1. Tl2Zn2CrSe4 (space group C2/m): r²SCAN+rVV10 energy above the convex hull 55 meV/atom, cohesive energy (E_coh) 3.15 eV atom⁻¹, density 6.89 g/cm^3, formation energy E_f calculated with spin–orbit coupling (SOC) -0.600 eV atom⁻¹
2. spinel manganese ferrite (space group Fd-3m): LAK formation energy from the elements -1.95 eV atom⁻¹; vs lab value: formation enthalpy = -1230 kJ/mol, or -1.82 eV/atom (298 K, thermochemical tables)
3. HfGeAs (space group P4/nmm): r²SCAN magnetization M 0.00 μB/atom
4. YIrF6 (space group R-3), point defect V(F): r²SCAN with HSE06 band edges zero-phonon energy for hole capture at a centre of charge -1 2.28 eV
5. Lu2Ta2O7Cl2 (space group C2/m): r²SCAN CBM effective mass 1.60 m_e
6. alpha-quartz silica (space group P3_221), Mg(Si)–Mg(Si) complex: r²SCAN (remark: Mg_Si–Mg_Si can rearrange into a lower defect; the host may rearrange around Mg_Si(0)) E_bind for Mg(Si)^{0} + Mg(Si)^{0} ⇌ (Mg(Si)-Mg(Si))^{0} (positive = bound) 3.36 eV, E_bind for Mg(Si)^{-} + Mg(Si)^{0} ⇌ (Mg(Si)-Mg(Si))^{-} (positive = bound) 2.50 eV
7. VCrMnAl (space group F-43m): r²SCAN PDOS(EF) of vanadium 3d orbitals per eV per atom of V 0.11, PDOS(EF) of chromium 3d orbitals per eV per atom of Cr 0.11, PDOS(EF) of manganese 3d orbitals per eV per atom of Mn 0.15, PDOS(EF) of aluminum 3p orbitals per eV per atom of Al 0.017
8. Cu3Ag (space group C2/c): r²SCAN V/N 13.0 Å3/atom
9. TeO2 (space group C2/c): r²SCAN+D3(BJ) frequency of the lowest Γ-point optical mode (negative values denote imaginary frequencies) 117.0 cm⁻¹
10. BaSrHfPtO6 (space group Cm): GGA-PBEsol (remark: doubtful) CBM effective mass 0.46 m_e
11. KTlGeS3 (space group C2/m): r²SCAN+rVV10 formation energy from the elements -0.81 eV atom⁻¹
12. Sc4NiRh2Zn (space group R-3m): r²SCAN reflectance trough wavelength 480 nm, reflectance at the dip 29 %